{"compound": "cubic RbYRuH6", "space_group": "F-43m", "method": "MACE-MPA-0 (machine-learned potential)", "V/N [Å^3/atom]": 11.6}
{"compound": "monoclinic HgZn4Se5", "space_group": "C2", "method": "r2SCAN+rVV10", "V/N [Å^3/atom]": 23.6}
{"compound": "monoclinic NaAuHfO3", "space_group": "P21/m", "method": "r2SCAN", "V/N [Å^3/atom]": 14.5}
{"compound": "orthorhombic SnGeSi6", "space_group": "Amm2", "method": "PBEsol", "V/N [Å^3/atom]": 21.9}
{"compound": "monoclinic C10H16ClNO4", "space_group": "P21/m", "method": "r2SCAN+rVV10", "V/N [Å^3/atom]": 8.8}
{"compound": "WC-type NbN", "space_group": "P-6m2", "expt.": "volume = 10.44 Å³/atom (diffraction)", "method": "LDA", "V/N [Å^3/atom]": 10.5}
{"compound": "Sn2GeSi", "space_group": "Ama2", "method": "r2SCAN", "V/N [Å^3/atom]": 28.0}
{"compound": "SrAgZn2In", "space_group": "Imm2", "method": "PBEsol", "V/N [Å^3/atom]": 22.0}
{"compound": "rhombohedral Hf2Ga2C", "space_group": "R-3m", "method": "HSE06", "V/N [Å^3/atom]": 17.5}
{"compound": "PbSe2", "space_group": "Pnnm", "method": "PET-OMat-S (machine-learned potential)", "V/N [Å^3/atom]": 32.9}
{"compound": "tetragonal CuAuInAlTe4", "space_group": "I-4", "method": "PBEsol", "V/N [Å^3/atom]": 29.5}
{"compound": "Rb2Cd3O4", "space_group": "Cm", "method": "r2SCAN", "V/N [Å^3/atom]": 19.1}
{"compound": "monoclinic La2Ni2Ge2C", "space_group": "C2/m", "method": "r2SCAN", "V/N [Å^3/atom]": 18.7}
{"compound": "orthorhombic CsPrCdTe3", "space_group": "Cmcm", "expt.": "volume = 38.59 Å³/atom (293 K, diffraction)", "method": "r2SCAN+rVV10", "V/N [Å^3/atom]": 38.7}
{"compound": "triclinic Li2Mo3S4", "space_group": "P1", "method": "r2SCANh", "V/N [Å^3/atom]": 16.4}
{"compound": "tetragonal Sc2MnCuC", "space_group": "P4/mmm", "method": "PET-OMat-S (machine-learned potential)", "remark": "not the ground state", "V/N [Å^3/atom]": 15.1}
{"compound": "ZrNbO4", "space_group": "I-4m2", "method": "PBEsol", "V/N [Å^3/atom]": 13.6}
{"compound": "rhombohedral GaAl(BO3)2", "space_group": "R-3", "method": "r2SCAN", "V/N [Å^3/atom]": 8.2}
{"compound": "cubic MgIrAgAl", "space_group": "F-43m", "method": "r2SCAN", "V/N [Å^3/atom]": 15.2}
{"compound": "tetragonal HfNiBC", "space_group": "P4/nmm", "method": "r2SCAN", "V/N [Å^3/atom]": 10.4}
{"compound": "rhombohedral YAgOS", "space_group": "R-3m", "method": "SevenNet-l3i5 (machine-learned potential)", "V/N [Å^3/atom]": 17.8}
{"compound": "rhombohedral VMo2N3", "space_group": "R32", "method": "PET-MAD-S 1.6 (machine-learned potential)", "V/N [Å^3/atom]": 9.6}
{"compound": "trigonal Ba3BiTe2O9", "space_group": "P-3m1", "method": "r2SCAN", "V/N [Å^3/atom]": 16.2}
{"compound": "orthorhombic Mg2CdPd3Zn2", "space_group": "Immm", "method": "vdW-DF3-opt1", "V/N [Å^3/atom]": 15.4}